DFT results

CsHgBr3 [P3121] / r2SCAN+rVV10 shifted to the HSE06 gap / refractive index at 589 nm (across c) 2.12 / refractive index at 589 nm (along c) 2.20
TlHgIF2 [P2_1/m] / r2SCAN+rVV10 shifted to the HSE06 gap / refractive index at 589 nm (along b) 2.15 / refractive index at 589 nm (at 42° from a) 2.22 / refractive index at 589 nm (at 30° from c) 2.51
Ca4Sb2S [I4/mmm] / r2SCAN+rVV10 shifted to the HSE06 gap / refractive index at 589 nm (across c) 3.76 / refractive index at 589 nm (along c) 3.18
SrCaAsBr [R3m] / r2SCAN+rVV10 shifted to the HSE06 gap / refractive index at 589 nm (across c) 2.78 / refractive index at 589 nm (along c) 2.59
CaMnFeF6 [P42nm] / r2SCAN+U shifted to the HSE06 gap / refractive index at 589 nm (across c) 1.49 / refractive index at 589 nm (along c) 1.51
Fe2Si3 [Pbcn] / r2SCAN shifted to the HSE06 gap / refractive index at 589 nm (along a) 6.09 / refractive index at 589 nm (along b) 6.71 / refractive index at 589 nm (along c) 5.20
SrGe2F6 [C2/c] / r2SCAN shifted to the HSE06 gap / refractive index at 589 nm (at 31° from c) 1.53 / refractive index at 589 nm (at 11° from a) 1.58 / refractive index at 589 nm (along b) 1.61
SrLaAlO4 [I4mm] / r2SCAN shifted to the HSE06 gap / refractive index at 589 nm (across c) 1.96 / refractive index at 589 nm (along c) 1.99; vs measured: SrLaAlO4 (alloy, I4/mmm): refractive index = 1.9754 (in the basal plane, ellipsometry at 488 nm), refractive index = 1.996 (along c, ellipsometry at 488 nm)
Li2SrPbSb2 [P-3m1] / r2SCAN+rVV10 shifted to the HSE06 gap / refractive index at 589 nm (across c) 4.97 / refractive index at 589 nm (along c) 5.14
FeV(PO4)2(OH)2 [P-1] / r2SCAN+U shifted to the HSE06 gap / refractive index at 589 nm (at 13° from b) 2.16 / refractive index at 589 nm (at 25° from c) 2.28 / refractive index at 589 nm (at 30° from a) 2.53
La2O2Te [I4/mmm] / r2SCAN shifted to the HSE06 gap with spin–orbit coupling / refractive index at 589 nm (across c) 2.69 / refractive index at 589 nm (along c) 2.47
LiAm(CN2)2 [P2_1/m] / r2SCAN shifted to the HSE06 gap / refractive index at 589 nm (along b) 2.22 / refractive index at 589 nm (at 22° from c) 2.57 / refractive index at 589 nm (at 11° from a) 2.71
BaLaAgSeS2 [Cmcm] / r2SCAN+rVV10 shifted to the HSE06 gap / refractive index at 589 nm (along a) 2.63 / refractive index at 589 nm (along b) 2.55 / refractive index at 589 nm (along c) 2.58
Cs3CeSc2Te6 [C2/m] / r2SCAN+rVV10 shifted to the HSE06 gap / refractive index at 589 nm (perpendicular to the ab plane) 2.50 / refractive index at 589 nm (at 14° from b) 2.70 / refractive index at 589 nm (at 14° from a) 2.70
Ba4FeTi2O10 [Cmce] / r2SCAN+U shifted to the HSE06 gap / refractive index at 589 nm (along a) 2.14 / refractive index at 589 nm (along b) 2.22 / refractive index at 589 nm (along c) 2.21
BiAsSe3 [P21/m] / r2SCAN+rVV10 shifted to the HSE06 gap / refractive index at 589 nm (at 7° from a) 3.84 / refractive index at 589 nm (along b) 4.33 / refractive index at 589 nm (nearly perpendicular to the ab plane) 4.99
Bi3SbTe6 [P2_1/m] / r2SCAN+rVV10 shifted to the HSE06 gap / refractive index at 589 nm (along b) 5.25 / refractive index at 589 nm (at 8° from c) 5.62 / refractive index at 589 nm (nearly perpendicular to the bc plane) 6.76
LiPm2OsO6 [P21/c] / r2SCAN shifted to the HSE06 gap / refractive index at 589 nm (at 5° from c) 2.25 / refractive index at 589 nm (at 36° from a) 2.30 / refractive index at 589 nm (at 16° from b) 2.40
C19H16ClNO [P-1] / r2SCAN+rVV10 shifted to the HSE06 gap / refractive index at 589 nm (at 32° from a) 1.68 / refractive index at 589 nm (at 46° from b) 2.08 / refractive index at 589 nm (at 24° from c) 2.40
Se2F [P1] / r2SCAN+rVV10 shifted to the HSE06 gap / refractive index at 589 nm (at 30° from b) 2.38 / refractive index at 589 nm (nearly perpendicular to the bc plane) 2.88 / refractive index at 589 nm (at 53° from c) 4.67
Si2C2H3Cl5 [P-1] / r2SCAN+rVV10 shifted to the HSE06 gap / refractive index at 589 nm (at 26° from b) 1.69 / refractive index at 589 nm (at 37° from a) 1.73 / refractive index at 589 nm (at 48° from c) 1.77
CsLiRe2O8 [P-3m1] / r2SCAN shifted to the HSE06 gap / refractive index at 589 nm (across c) 1.80 / refractive index at 589 nm (along c) 1.79
Cs3TlCo2F8 [P-3m1] / r2SCAN+U shifted to the HSE06 gap / refractive index at 589 nm (across c) 1.57 / refractive index at 589 nm (along c) 1.58
AlAsSe3 [C2/m] / r2SCAN+rVV10 shifted to the HSE06 gap / refractive index at 589 nm (along c) 2.58 / refractive index at 589 nm (along b) 2.93 / refractive index at 589 nm (perpendicular to the bc plane) 3.10